Task: estimate the optB88-vdW result for tetragonal Al2 N3 Sc1 in I4̄m2, tetragonal.
Answer: calculated band gap 2.5 eV

Q: What does GW (G0W0 from PBEsol) give for tetragonal ordered Ga₀.₅Al₀.₅N in P4/mmm, tetragonal (at 10 GPa)?
A: The calculated band gap is 2.7 eV.

Task: estimate the HSE06 with spin-orbit coupling result for orthorhombic Ag1 Bi1 K2 in Cmcm, orthorhombic.
Answer: calculated band gap 1.1 eV

Task: estimate the HSE06 result for triclinic I5 Na5 Nb2 Se8 in P1, triclinic.
Answer: calculated band gap 1.7 eV

Q: What does PBE+D3(BJ) give for MgGeO3 in R-3c?
A: The calculated band gap is 2.6 eV.
When MgGeO3 (Pbca) is measured, the optical gap is 5.68 eV (polycrystal, 295 K, diffuse reflectance).

Q: What does r2SCAN+U give for karrooite (MgTi2O5) in Cmcm?
A: The calculated band gap is 3.4 eV.
In the lab, MgTi2O5 (Cmcm) shows a band gap of 3.4 eV (pseudobrookite).

Task: estimate the HSE06 result for monoclinic ordered CuAlSe₀.₅S₁.₅ in Pm, monoclinic.
Answer: calculated band gap 2.4 eV

Q: What does PBEsol give for cubic BAs (+1.2% biaxial strain in the (001) plane)?
A: The calculated band gap is 0.8 eV.
In experiments on unstrained BAs (zincblende, F-43m), the band gap is 1.82 eV.

Task: estimate the vdW-DF-cx result for SnTe in Pnma.
Answer: calculated band gap 0.0 eV
Measurements on SnTe (Fm-3m) find a band gap of 0.3 eV (0 K).

Q: What does HSE06@PBE give for BaSr2MgGe2O8 in P-3m1 (on the lattice of BaSr2MgSi2O8)?
A: The calculated band gap is 5.8 eV.

Task: estimate the HSE06 result for trigonal Bi2 Te6 Zn3 in P31m, trigonal.
Answer: calculated band gap 1.7 eV

Task: estimate the PBE result for Ba3La2Bi3 in P-4m2 (on the lattice of Ba3Ca2Bi3).
Answer: calculated band gap 0.0 eV

Task: estimate the LDA result for hexagonal La1 P1 in P6₃/mmc, hexagonal.
Answer: calculated band gap 0.0 eV

Task: estimate the HSE06 result for YZr3N5 in Cm.
Answer: calculated band gap 2.7 eV

Q: What does LDA (VWN) give for Se1 Zn1 (+1% biaxial strain in the (001) plane)?
A: The calculated band gap is 1.0 eV.
In experiments on unstrained Se1 Zn1 (zincblende, F-43m), the band gap is 2.67 eV.

Q: What does HSE06 give for orthorhombic Ba1 N1 O2 Ta1 in Pmc2₁, orthorhombic?
A: The calculated band gap is 2.6 eV.
In the lab, Ba1 N1 O2 Ta1 (cubic perovskite, Pm-3m) shows a band gap of 1.8 eV (powder, diffuse reflectance).

Q: What does HSE06 give for orthorhombic ordered K₂Cd₀.₅Zn₀.₅S₂ in Pccm, orthorhombic?
A: The calculated band gap is 3.5 eV.

Q: What does HSE06 give for C3N3Cl3 in C2/c?
A: The calculated band gap is 5.3 eV.

Task: estimate the PBE result for Zr2Co17 in R-3m.
Answer: calculated band gap 0.0 eV

Task: estimate the r²SCAN result for trigonal F6 Na2 Pt1 in P321, trigonal.
Answer: calculated band gap 3.3 eV

Task: estimate the r2SCANh result for trigonal Cu1 S2 Sc1 in P3m1, trigonal.
Answer: calculated band gap 1.8 eV
Experimentally, it has a band gap of 1.8 eV (optical absorption).

Task: estimate the LDA result for alpha-Sn in Fd-3m (+1.6% biaxial strain in the (110) plane).
Answer: calculated band gap 0.0 eV
In experiments on unstrained Sn (Fd-3m), the band gap is 0 eV (at an unstated temperature).

Task: estimate the HSE06@PBE result for rutile SnO₂ in P4₂/mnm, tetragonal.
Answer: calculated band gap 2.7 eV
When SnO2 (P42/mnm) is measured, the band gap is 3.6 eV (300 K, optical).

Q: What does HSE06+D3(BJ) give for trigonal ordered Hg₀.₅Zn₀.₅Se₀.₅Te₀.₅(112̄0) surface in P3m1, trigonal (6.5 Å film)?
A: The calculated band gap is 2.1 eV.